Formula	Symmetry	Case	Functional	Remark	Top optical phonon [cm⁻¹]	experiment
rhombohedral FeV3Ti2	R-3m	-	PBEsol	without LO-TO splitting	403	-
GaBrI2	C2/m	at 1.5 GPa	LDA	without LO-TO splitting	284	-
Rb2NaCdF6	Fm-3m	-	r2SCAN	without LO-TO splitting	440	-
trigonal MoZrSe3Te	P3m1	-	rVV10	without LO-TO splitting	305	-
La2CoGaO6	R-3	-	r2SCAN+U	without LO-TO splitting	732	-
orthorhombic Al3NiRu2	Cmmm	-	r2SCAN	without LO-TO splitting	406	-
orthorhombic InCuNiPd	Pmmm	-	N12	without LO-TO splitting	219	-
Cu2SiSe3	Cmc21	-	r2SCAN	without LO-TO splitting	430	-
monoclinic Ga2AuCu3Ca4	Cm	biaxially strained by +1% in the (001) plane	PET-MAD-S 1.6 (machine-learned potential)	without LO-TO splitting	211	-
WRu2Ni	P4/mmm	-	PBEsol	without LO-TO splitting	235	-
tetragonal NiPt3Mn4	P4/mmm	-	PBEsol	without LO-TO splitting	267	-
tetragonal Re2NbZr	P4/mmm	strained +3.38% in shear between [100] and [001]	r2SCAN	without LO-TO splitting	283	-
rhombohedral CaZrO3 (calcium zirconate)	R-3	-	HSE06	without LO-TO splitting	662	-
tetragonal Er2Ba3O5Cl2	I4/mmm	-	r2SCAN	has imaginary modes; without LO-TO splitting	702	-
cubic NiCuCoTi	F-43m	-	EAM (force field)	without LO-TO splitting	290	-
hexagonal RbCoCl3 (rubidium cobalt trichloride)	P63/mmc	-	r2SCAN+U+rVV10	without LO-TO splitting	288	highest zone-centre phonon = 272.6 cm⁻¹ (hexagonal perovskite, single crystal, 11 K, polarized Raman scattering)